Simulation summary

With optB88-vdW, we obtain for Fe2PdPtNi4B4 [Amm2] (remark: doubtful: it includes the strain energy of another functional's geometry) an energy of mixing from FePdNi2B2 and FePtNi2B2 in the Fmm2 structure of -0.425 meV/atom.
With r2SCAN+rVV10 with HSE06 band edges, we obtain for a Co_Ge center in stannite Ag2CdGeSe4 a zero phonon line (hole capture at charge -1) of 0.51 eV, a relaxation energy (hole capture at charge -1) of 0.07 eV, an emission peak if radiative (hole capture at charge -1) of 0.43 eV and an emission width at 300 K (hole capture at charge -1) of 0.14 eV.
Measurements on CdP2 (P43212) find a refractive index of 3.422 (single crystal, at 632.8 nm, in the basal plane, 293 K). Calculations on CdP2 [P21/c] with r2SCAN shifted to the HSE06 gap yield a refractive index at 589 nm (along b) of 3.15, a refractive index at 589 nm (at 32° from c) of 3.18 and a refractive index at 589 nm (at 44° from a) of 3.25.
Calculations on hafnium silicon aluminum oxynitride glass (Si/(Hf+Si+Al) = 0.35, Al/(Hf+Si+Al) = 0.1, N/(N+O) = 0.38) with r2SCAN+rVV10 (remark: a learned potential made the glass) yield a density of 6.938 g/cm³, a Young's modulus of 144.530 GPa, a mean coordination of the cations of 5.109, a mean bond length of 1.981 Å and a formation energy of -2.590 eV/atom.
Calculations on Zn2Co3IrS8 [P4_332] with r²SCAN yield a magnetic moment of 0.00 μB per atom.
Calculations on Mg6PtGa2 [P-62m] with r²SCAN yield an elastic constant (C11) of 118 GPa, an elastic constant (C12) of 34.5 GPa, an elastic constant (C13) of 40.4 GPa, an elastic constant (C33) of 64.1 GPa and an elastic constant (C44) of 34.4 GPa.
Calculations on Na3MnSiO4(BO3) [P21/m] with r2SCAN+U yield a field gradient Vzz (B) of 2.53 ×10²¹ V/m², a field gradient's asymmetry (B) of 0.42, a quadrupole coupling size (B) of 2.48 MHz and a highest NQR line (B) of 1.28 MHz.
Measurements on MnNiSb (F-43m) find an ordered moment of 3.85 μB (for Mn, XMCD sum rules) and an ordered moment of 0.19 μB (for Ni, at 15 K, by polarised neutron scattering). With GGA-PBEsol, we obtain for C1b MnNiSb a spin moment of Mn of 3.53 μB and a spin moment of Ni of 0.32 μB.
With r2SCAN with HSE06 band edges, we obtain for a V_As center in PtSi3As2 [P1] (on the 1a site, fractional coordinates 0.94, 0.56, 0.59) (remark: further charges may be stable) a zero phonon line (hole capture at charge -1) of 0.40 eV, a relaxation energy (hole capture at charge -1) of 0.17 eV, a mean phonon energy (hole capture at charge -1) of 18 meV, a lower bound on the Huang Rhys factor (hole capture at charge -1) of 9.0, a classical barrier to nonradiative capture (hole capture at charge -1) of 0.08 eV and an emission peak if radiative (hole capture at charge -1) of 0.23 eV.
With r²SCAN, we obtain for Ca8P5Br [I-4] an elastic constant (C16) of 4.5 GPa.
Calculations on CuZn(110)/Si2N2O(010) with r2SCAN+rVV10 with HSE06 band edges yield an electron barrier of 4.03 eV.
Calculations on Rb2CaEuSb2 [P-4m2] with r2SCAN+rVV10 yield a rms displacement along one axis at 298 K (Rb) of 0.196 Å, a rms displacement along one axis at 298 K (Ca) of 0.130 Å, a rms displacement along one axis at 298 K (Eu) of 0.128 Å and a rms displacement along one axis at 298 K (Sb) of 0.130 Å.
With r2SCAN+rVV10, we obtain for silicon calcium oxynitride glass (Ca/(Si+Ca) = 0.09, N/(N+O) = 0.52) (remark: a learned potential made the glass) a density of 2.793 g/cm³, a Young's modulus of 151.136 GPa, a mean coordination of the cations of 4.172, a mean bond length of 1.798 Å and a formation energy of -1.921 eV/atom.
Calculations on Sm3AgSiS7 [P63] (at 300 K) with r²SCAN yield a frequency below which heat is carried in 100 nm grains (50%) of 51 cm-1 and a frequency below which heat is carried in 100 nm grains (90%) of 105 cm-1.
Calculations on FrCdAs [P-6m2] with r2SCAN+SOC yield a density of states within about 0.4 eV of the Fermi level of 0.072 states/eV per atom.
With r²SCAN, we obtain for GaVO4 [I-43d] a formation energy of -2.29 eV per atom.
Calculations on LiAsF6 [R-3] with r²SCAN yield a field gradient Vzz (Li) of -0.015 ×10²¹ V/m², a field gradient's asymmetry (Li) of 0.00, a quadrupole coupling size (Li) of 0.015 MHz, a highest NQR line (Li) of 0.007 MHz, a field gradient Vzz (As) of -0.25 ×10²¹ V/m² and a field gradient's asymmetry (As) of 0.00.
Calculations on K4Hf5O12 [P-3m1] with r²SCAN yield a formation energy of -3.24 eV per atom.
With r²SCAN, we obtain for Hf3Pd [Cmcm] a permittivity at 633 nm (ε1) of -0.90 and a permittivity at 633 nm (ε2) of 26.
Calculations on La3WO6(BO3) [P6_3] with r²SCAN yield a rms displacement along one axis at 298 K (La) of 0.077 Å, a rms displacement along one axis at 298 K (W) of 0.065 Å, a rms displacement along one axis at 298 K (B) of 0.081 Å and a rms displacement along one axis at 298 K (O) of 0.103 Å.
With r2SCAN with HSE06 band edges, we obtain for a Cl_O center in SrTiO3 [R-3c] (in the growth regime where the defect forms most readily) (remark: further charges may be stable; By its imaginary polar vibration the perfect crystal would distort at 0 K, and these numbers are for the undistorted form) a formation energy with Fermi level at valence band top (charge 0) of 2.68 eV.
Calculations on Sb interstitial migration in wurtzite BeO (q=-1) with HSE yield a migration barrier (within the (0 0 1) plane) of 1.21 eV.
With r²SCAN, we obtain for B2AsP [P-4m2] (absolute temperature 600 K) a lattice thermal conductivity (a) of 180 W/(m K), a lattice thermal conductivity (b) of 180 W/(m K) and a lattice thermal conductivity (c) of 130 W/(m K).
With r²SCAN, we obtain for PaCu4Si3 [P4/mmm] a unscreened plasma energy of free electrons of 3.81 eV, a least unscreened plasma energy over polarisations of 3.01 eV, a lowest plasmon of 16.72 eV, a plasmonic quality −ε1/ε2 at 633 nm of 0.10, a sunlight absorbed by an opaque piece of 44 % and a daylight through a 10 nm film of 23 %.